{"formula": "Al_Si at the C54-TiSi2(111)/Si(001) interface", "case": "1.12×10¹⁴/cm²", "xc": "r2SCAN meta-GGA", "remark": "the reference site may not be converged; an idealized interface; this method failed its lab check", "segregation energy (from the interior of Si) [eV]": -1.32, "segregation energy (from the interior of C54-TiSi2) [eV]": -0.66, "partition energy (inside C54-TiSi2 less inside Si) [eV]": -0.66}
{"formula": "Ti2Hf2ScAuBa6O18", "sg": "#139", "xc": "r2SCAN meta-GGA", "volume [Å³ per atom]": 14}
{"formula": "Ti2Co3Ga", "sg": "P-3m1", "xc": "r2SCAN meta-GGA", "electrons per atom (filled shells, Ga 4p)": 2.8, "band centre from the Fermi level (filled shells, Ga 4p) [eV]": -3.49}
{"formula": "In3Pd4La2", "sg": "#64", "xc": "r2SCAN meta-GGA", "width of hyperbolic range [eV]": 0.00, "mean interband ε2 from 800 to 2500 nm": 40}
{"formula": "NpYLa2O8", "sg": "#10", "xc": "HSE06 hybrid DFT", "calculated least direct gap [eV]": 2.14, "calculated band gap with spin-orbit coupling [eV]": 1.72, "calculated least direct gap with spin-orbit coupling [eV]": 1.98}
{"formula": "CdMg2S2Te", "sg": "#36", "case": "under biaxial strain of +4.5% in the (001) plane", "xc": "PET-OMAD-S+D3(BJ) (machine-learned potential)", "volume [Å³ per atom]": 26}
{"formula": "Im-3m Nb(100) on Fm-3m LaSb(100)", "xc": "r²SCAN+rVV10", "work of separation [J/m²]": 2.47, "shortest distance across [Å]": 3.01, "contact potential [eV]": -0.19}
{"formula": "AlNi9Mn2", "sg": "#123", "xc": "r2SCAN meta-GGA", "states at the Fermi level [per eV per atom]": 0.52}
{"formula": "RhNbSb", "sg": "#216", "xc": "PET-OMAD-S (machine-learned potential)", "remark": "without LO-TO splitting", "top optical phonon [cm⁻¹]": 207}
{"formula": "pyrochlore Ti2Bi2O7", "case": "n-type carriers", "xc": "r²SCAN + SOC", "Seebeck coefficient at 600 K (doping 1e+18 per cm³) [μV/K]": -758, "Seebeck coefficient at 600 K (doping 1e+19 per cm³) [μV/K]": -560, "Seebeck coefficient at 600 K (doping 1e+20 per cm³) [μV/K]": -363, "Seebeck coefficient at 600 K (doping 1e+21 per cm³) [μV/K]": -174}
{"formula": "FePb31Se32", "sg": "#221", "xc": "r²SCAN+rVV10", "density [g/cm³]": 8.17, "energy above competing phases [meV/atom]": 18, "cohesive energy [eV/atom]": 3.57, "states at Fermi level [per eV per atom]": 0.00}
{"formula": "Na2BaH4", "sg": "Cmcm", "xc": "r²SCAN+rVV10", "volume [Å³ per atom]": 16}
{"formula": "C15H16N4O", "sg": "P-1", "xc": "r²SCAN+rVV10", "mean Bader charge (C) [e]": 0.21, "mean Bader charge (H) [e]": 0.07, "mean Bader charge (O) [e]": -1.24, "mean Bader charge (N) [e]": -0.76}
{"formula": "junction between GaP0.875As0.125 and In0.375Al0.25Ga0.375P, pseudomorphic on GaAs(110)", "xc": "HSE06 + SOC", "electron barrier from the first layer into the second [eV]": 0.158, "hole barrier from the first layer into the second [eV]": 0.303, "calculated first layer's gap [eV]": 1.721, "calculated second layer's gap [eV]": 2.182}
{"formula": "In5Sb", "sg": "#38", "xc": "r2SCAN meta-GGA", "nearest neighbours (In–Sb) [Å]": 3.06, "nearest neighbours (In–In) [Å]": 3.08}
{"formula": "Mg3CuO4", "sg": "#221", "case": "(210) surface plane, top layer Mg2O2, then CuMgO2", "xc": "r2SCAN meta-GGA", "work function [eV]": 3.6}
{"formula": "Zr2Hf5Sc", "sg": "#42", "xc": "r2SCAN meta-GGA", "resistivity times mean free path along worst axis [×10⁻¹⁶ Ω m²]": 19.6}
{"formula": "RbBa2V2F11", "sg": "I4/mmm", "xc": "r²SCAN + SOC", "orbital moments (spins along c, V) [μB]": -0.002, "orbital moments (spins along b, V) [μB]": -0.042}
{"formula": "AgLu23SrBa11O48", "sg": "#1", "xc": "r2SCAN meta-GGA", "energy of formation [eV per atom]": -3.4}
{"formula": "AuPt4La5", "sg": "#71", "xc": "r2SCAN meta-GGA", "elastic constant (C44) [GPa]": 17.8, "elastic constant (C55) [GPa]": 45.2, "elastic constant (C66) [GPa]": 20.9}
{"formula": "GaC2H6TeCl", "sg": "#1", "case": "Ga-site Zn", "xc": "a hydrogen-like model (on r²SCAN+rVV10's band mass)", "remark": "a hydrogen-like estimate", "defect's acceptor level, above the valence-band top [eV]": 0.22, "defect's deepest level, from the nearer band edge [eV]": 0.22}
{"formula": "LaInGeSe4", "sg": "P21", "xc": "r²SCAN+rVV10", "quadrupole coupling size (In) [MHz]": 76.0, "highest NQR line (In) [MHz]": 12.4, "field gradient Vzz (Ge) [×10²¹ V/m²]": -1.84, "field gradient's asymmetry (Ge)": 0.75, "quadrupole coupling size (Ge) [MHz]": 8.74, "highest NQR line (Ge) [MHz]": 1.39}
{"formula": "IrRuSrP2", "sg": "#119", "xc": "r2SCAN meta-GGA", "mean Bader basin volume (Sr) [Å³]": 18.7, "mean Bader basin volume (Ru) [Å³]": 16.7, "mean Bader basin volume (Ir) [Å³]": 19.6, "mean Bader basin volume (P) [Å³]": 19.2}
{"formula": "Sr5Nb4O15", "sg": "P-3c1", "xc": "HSE06 hybrid DFT", "calculated band gap [eV]": 4.4, "measured": "band gap 4.04 eV (powder, diffuse reflectance onset)"}
{"formula": "Th2N2S", "sg": "#164", "case": "n-type carriers", "xc": "HSE06 + SOC", "highest power factor over relaxation time (with a coefficient of at least 100 microvolt per K, 300 K) [×10¹⁰ W/(m K² s)]": 3.3, "highest power factor over relaxation time (with a coefficient of at least 100 microvolt per K, 600 K) [×10¹⁰ W/(m K² s)]": 20}
{"formula": "Co3HoB2", "sg": "#191", "xc": "MACE-MPA-0 (machine-learned potential)", "energy of formation [eV per atom]": -0.5}
{"formula": "Zr2Ni2AlSb", "sg": "I-42d", "case": "at 300 K", "xc": "r2SCAN meta-GGA", "frequency below which heat is carried (50%) [cm-1]": 75, "frequency below which heat is carried (90%) [cm-1]": 156}
{"formula": "ScAsO4", "sg": "#63", "case": "300 K", "xc": "r2SCAN meta-GGA", "frequency below which heat is carried (50%) [cm-1]": 80, "frequency below which heat is carried (90%) [cm-1]": 242}
{"formula": "IrPdCuS4", "sg": "#74", "xc": "r2SCAN meta-GGA", "interband ε2 (0.5 eV)": 18, "interband ε2 (0.75 eV)": 14, "interband ε2 (1 eV)": 13, "interband ε2 (1.25 eV)": 18, "interband ε2 (1.5 eV)": 19, "interband ε2 (2 eV)": 11}
{"formula": "GeAsSe glass (atomic ratio Ge:As:Se = 30:40:30)", "xc": "r²SCAN+rVV10", "remark": "a learned potential made the glass", "harmonic heat capacity (100 K) [J/(g K)]": 0.220, "harmonic heat capacity (150 K) [J/(g K)]": 0.269, "harmonic heat capacity (200 K) [J/(g K)]": 0.292, "harmonic heat capacity (250 K) [J/(g K)]": 0.305, "harmonic heat capacity (300 K) [J/(g K)]": 0.312, "harmonic heat capacity (400 K) [J/(g K)]": 0.320}
{"formula": "AlRh5Y2B2", "sg": "#127", "xc": "r2SCAN meta-GGA", "colour CIELAB (L*)": 75, "colour CIELAB (a*)": -2, "colour CIELAB (b*)": 3, "colour CIELAB (C*)": 4}
{"formula": "Ge–Te–S glass (20 at.% Ge, 45 at.% Te and 35 at.% S)", "xc": "r²SCAN+rVV10", "remark": "a learned potential made the glass; the alloy has partly unmixed; this method failed its lab check; its conductivities tend to be low", "Allen-Feldman thermal conductivity (100 K) [W/(m K)]": 0.121, "Allen-Feldman thermal conductivity (150 K) [W/(m K)]": 0.129, "Allen-Feldman thermal conductivity (200 K) [W/(m K)]": 0.132, "Allen-Feldman thermal conductivity (250 K) [W/(m K)]": 0.134, "Allen-Feldman thermal conductivity (400 K) [W/(m K)]": 0.137, "Allen-Feldman thermal conductivity (500 K) [W/(m K)]": 0.138}